First-principles data

DFT (r2SCAN) gives LuFe10Si2 (space group Immm, no. 71) a maximum on-site magnetic moment of 2.83 Bohr magnetons, a net magnetization of 1.69 T, an absolute value of the spin polarization at EF of 24 % and an energy by which FM order is favored over the best competing order of 161 meV per magnetic atom.

r2SCAN+rVV10 predicts that GdZn8In14AlSn8Sb32 (space group P-4, no. 81) (remark: the magnetic order is undecided) has a maximum on-site magnetic moment of 7.08 Bohr magnetons, a net magnetization of 0.04 T and an energy by which FM order is favored over the best competing order of 0.0 meV per magnetic atom.

r2SCAN+U+rVV10 predicts that NiZrSnO6 (space group P21/c) (remark: the magnetic order is undecided) has a maximum on-site magnetic moment of 1.59 Bohr magnetons, a net magnetization of 0.11 T, an absolute value of the spin polarization at EF of 100 % and an energy by which FM order is favored over the best competing order of 0.0 meV per magnetic atom.

r2SCAN+U predicts that CaMnO(SeO3) (space group P-1, no. 2) has a maximum on-site magnetic moment of 4.10 Bohr magnetons, a net magnetization of 0.00 T and an energy by which FM order is favored over the best competing order of -90 meV per magnetic atom.

DFT (r2SCAN) predicts that MnCoGa (space group P4/mmm) has a maximum on-site magnetic moment of 3.46 Bohr magnetons, a net magnetization of 0.35 T, an absolute value of the spin polarization at EF of 42 % and an energy by which FM order is favored over the best competing order of -32 meV per magnetic atom.

DFT (r2SCAN) gives FeCo5 (space group P-62m, no. 189) a maximum on-site magnetic moment of 2.85 Bohr magnetons, a net magnetization of 2.06 T, an absolute value of the spin polarization at EF of 77 % and an energy by which FM order is favored over the best competing order of 137 meV per magnetic atom.

DFT (r2SCAN) gives Y2PdGa (space group Pmma, no. 51) (remark: the magnetic order is undecided) a maximum on-site magnetic moment of 0.04 Bohr magnetons, a net magnetization of 0.03 T and an absolute value of the spin polarization at EF of 6 %.

DFT (r2SCAN) gives MnSi (manganese monosilicide) (space group P4/mmm, no. 123) a maximum on-site magnetic moment of 2.54 Bohr magnetons, a net magnetization of 0.00 T, an absolute value of the spin polarization at EF of 0.00 % and an energy by which FM order is favored over the best competing order of -78.4 meV per magnetic atom. When MnSi (P213) is measured, the saturation magnetisation is 0.188 T (field-induced saturation, low temperature). When MnSi (cubic B20, P213) is measured, the ordered moment is 0.4 μB (for Mn, 0 K).

DFT (r2SCAN) predicts that BaPt2O6 (space group P-31m, no. 162) has a maximum on-site magnetic moment of 0.31 Bohr magnetons, a net magnetization of 0.00 T, an absolute value of the spin polarization at EF of 0.00 % and an energy by which FM order is favored over the best competing order of -6 meV per magnetic atom.

DFT (r2SCAN) gives CaRu2O5 (space group Pnma) (remark: the magnetic order is undecided) a maximum on-site magnetic moment of 0.63 Bohr magnetons, a net magnetization of 0.00 T and an energy by which FM order is favored over the best competing order of -3 meV per magnetic atom.

r2SCAN+U gives MgNiO(BO3) (space group Pnma, no. 62) a maximum on-site magnetic moment of 1.04 Bohr magnetons, a net magnetization of 0.00 T and an energy by which FM order is favored over the best competing order of -1 meV per magnetic atom.

DFT (r2SCAN) gives MnCoP (space group Pnma) a maximum on-site magnetic moment of 3.14 Bohr magnetons, an absolute value of the spin polarization at EF of 48 % and an energy by which FM order is favored over the best competing order of 50 meV per magnetic atom.